Calculated properties

rhombohedral intermetallic BaIrRh2In4 in R-3m, under biaxial strain of +4.5% in the (11-20) plane
functional: r2SCAN
volume: 24.0 Å^3/atom

Ti4Al3 in I4/mmm
functional: rSCAN
volume: 16.4 Å^3/atom

tetragonal intermetallic CaAgGa6 in P4/mmm
functional: r2SCAN
volume: 19.7 Å^3/atom

orthorhombic HfNb2Ge (hafnium niobium germanide) in Cmcm
functional: r2SCAN
volume: 18.2 Å^3/atom

cubic intermetallic LiAl2 in Fm-3m
functional: r2SCAN
volume: 17.5 Å^3/atom

SrCu3Mn4O12 in Im-3
functional: r2SCAN+U
volume: 9.5 Å^3/atom

tetragonal intermetallic FePtZnCu in I-4m2
functional: vdW-DF2
volume: 14.7 Å^3/atom

triclinic BaSrCaPbSe4 in P-1, P-1-ordered
functional: HSE06
volume: 30.8 Å^3/atom

Ta2Co2SiGe in Pm
functional: MACE-MPA-0 (machine-learned potential)
volume: 14.5 Å^3/atom

RbNbF3 in Pm-3m
functional: PET-OMat-S (machine-learned potential)
volume: 17.9 Å^3/atom

hexagonal close-packed aluminum
functional: PET-MAD-S 1.6 (machine-learned potential)
volume: 16.0 Å^3/atom
measured: Al (Fm-3m): volume = 16.41 Å³/atom (diffraction)

tetragonal RbCu4Se3 (rubidium copper selenide) in P4/mmm
functional: r2SCAN
volume: 20.1 Å^3/atom

orthorhombic Li2CdGeSe2Te2 in Fmm2
functional: r2SCAN
remark: doubtful: two programs disagree under PBEsol
volume: 27.7 Å^3/atom

gamma'-molybdenum monocarbide in P6_3/mmc
functional: revTPSS
volume: 10.3 Å^3/atom

CoRuO4 in Pnc2
functional: r2SCAN+U
volume: 10.2 Å^3/atom

cubic La2Rh6BC in Fm-3m
functional: r2SCAN
volume: 15.3 Å^3/atom

wolframite nickel tungstate
functional: r2SCAN
remark: not the ground state
volume: 10.6 Å^3/atom
measured: volume = 10.65 Å³/atom (diffraction)

orthorhombic sodium tetrafluoroborate
functional: RPBE
volume: 14.1 Å^3/atom
measured: volume = 12.11 Å³/atom (diffraction)

tetragonal Sc2Ni4AlSi3 (scandium nickel aluminum silicide) in P-4m2
functional: PET-OMat-S (machine-learned potential)
volume: 14.1 Å^3/atom

orthorhombic intermetallic ScNi4Ga in Cmmm
functional: BEEF-vdW
volume: 13.6 Å^3/atom

Pr4SiSe3 in I4/mmm
functional: r2SCAN+rVV10
volume: 27.4 Å^3/atom

tetragonal Nb5Mn4P4 (niobium manganese phosphide) in I4/m
functional: r2SCAN
volume: 13.8 Å^3/atom

rhombohedral InAl3Sb3As in R3m
functional: PET-OMat-S (machine-learned potential)
volume: 29.9 Å^3/atom

tetragonal intermetallic CrFePd6 in P4/mmm
functional: r2SCAN
volume: 14.6 Å^3/atom

GaAl2As3 in P3m1, +1.2% biaxial strain in the (0001) plane
functional: PET-OMat-S+D3(BJ) (machine-learned potential)
volume: 23.2 Å^3/atom

Sn4AsTe7 in P-3m1
functional: r2SCAN+rVV10
volume: 31.0 Å^3/atom

rock-salt mercuric oxide, under 16 GPa pressure
functional: MS1
volume: 13.3 Å^3/atom
measured: HgO (Imm2) at ambient pressure: volume = 16.13 Å³/atom (diffraction)

In6Al3GaP10 in Pm, -3% biaxial strain in the (100) plane
functional: MACE-MPA-0 (machine-learned potential)
volume: 23.3 Å^3/atom

orthorhombic CuCrZrSe4 (copper chromium zirconium selenide) in Imma
functional: r2SCAN
volume: 21.9 Å^3/atom

tetragonal Cu2CrGeSe4 in I-42m, under biaxial strain of -3% in the (001) plane
functional: PBEsol
volume: 21.4 Å^3/atom

monoclinic intermetallic Hf2Zr2Co2In5 in P2/m
functional: r2SCAN
volume: 20.1 Å^3/atom

Pt2Ni4AlGe5 in I4/mmm
functional: r2SCAN+rVV10
volume: 13.3 Å^3/atom